Computed values

- antifluorite lithia, [001], [110] shear strain component = +1.5%: PBE lowest optical phonon at the zone centre (negative if imaginary) 419.2 cm⁻¹
- CaAl2Ga2 [P-3m1, trigonal]: PBEsol lowest optical phonon at the zone centre (negative if imaginary) 102.9 cm⁻¹, resistivity from phonons at 300 K (in the basal plane) 21.67 μΩ cm, electron-phonon coupling constant λ 0.600, electrons' mean free path at 300 K 6.041 nm
- PdBi [P63/mmc]: PBEsol lowest optical phonon at the zone centre (negative if imaginary) 91.64 cm⁻¹
- antiperovskite Ti3InC [Pm-3m, cubic]: LDA lowest optical phonon at the zone centre (negative if imaginary) 170.5 cm⁻¹
- TiHfCN [P4/mmm, tetragonal]: MACE-MPA-0 (machine-learned potential) lowest optical phonon at the zone centre (negative if imaginary) 184.1 cm⁻¹
- AlB2N2P [P3m1], +1.5% biaxial strain in the (0001) plane: PBEsol lowest optical phonon at the zone centre (negative if imaginary) 157.5 cm⁻¹
- Be3ZnO4 [Amm2, orthorhombic]: MACE-MPA-0 (machine-learned potential) lowest optical phonon at the zone centre (negative if imaginary) 106.1 cm⁻¹
- Ba2GaTaO6 [P4/mmm, tetragonal], (100) in-plane biaxial strain of +2.4%: PBE lowest optical phonon at the zone centre (negative if imaginary) -147.8 cm⁻¹
- gahnite (zinc aluminate), +2.4% [001] uniaxial strain: PBEsol lowest optical phonon at the zone centre (negative if imaginary) 183.6 cm⁻¹, mean lattice thermal conductivity at 300 K 25.72 W/(m K), lattice thermal conductivity across the c axis at 300 K 26.06 W/(m K), lattice thermal conductivity along the c axis at 300 K 25.04 W/(m K), mean lattice thermal conductivity at 300 K with a single isotope of each element 26.38 W/(m K) [lab value: unstrained ZnAl2O4 (Fd-3m): thermal conductivity 27.3 W/(m K) (ceramic, 97.0% dense, xenon flash)]
- Se [P3121], at 1.5 GPa: PBE+D4 lowest optical phonon at the zone centre (negative if imaginary) 135.3 cm⁻¹
- layered lithium cobaltate [R-3m, rhombohedral]: PBEsol lowest optical phonon at the zone centre (negative if imaginary) 241.9 cm⁻¹, mean lattice thermal conductivity at 300 K 27.80 W/(m K), lattice thermal conductivity across the c axis at 300 K 38.03 W/(m K), lattice thermal conductivity along the c axis at 300 K 7.319 W/(m K), mean lattice thermal conductivity at 300 K with a single isotope of each element 28.32 W/(m K) [lab value: thermal conductivity 4 W/(m K) (polycrystal, 280 K, steady-state)]
- yttrium thiophosphate [I-4, tetragonal]: PET-MAD-S 1.6 (machine-learned potential) lowest optical phonon at the zone centre (negative if imaginary) 60.38 cm⁻¹
- B1 titanium monocarbide, [110], [001] shear strain component = +2.25%: MACE-MPA-0 (machine-learned potential) lowest optical phonon at the zone centre (negative if imaginary) 459.2 cm⁻¹
- B2PSb [P-4m2, tetragonal], P = 2 GPa: PBEsol lowest optical phonon at the zone centre (negative if imaginary) 199.5 cm⁻¹, mean lattice thermal conductivity at 300 K 204.9 W/(m K), lattice thermal conductivity across the c axis at 300 K 233.8 W/(m K), lattice thermal conductivity along the c axis at 300 K 147.1 W/(m K), mean lattice thermal conductivity at 300 K with a single isotope of each element 269.4 W/(m K)
- fluorite calcium fluoride: PBEsol lowest optical phonon at the zone centre (negative if imaginary) 252.9 cm⁻¹
- wurtzite ZnO [P63mc], +0.75% uniaxial strain along [0001]: MACE-MPA-0 (machine-learned potential) lowest optical phonon at the zone centre (negative if imaginary) 92.83 cm⁻¹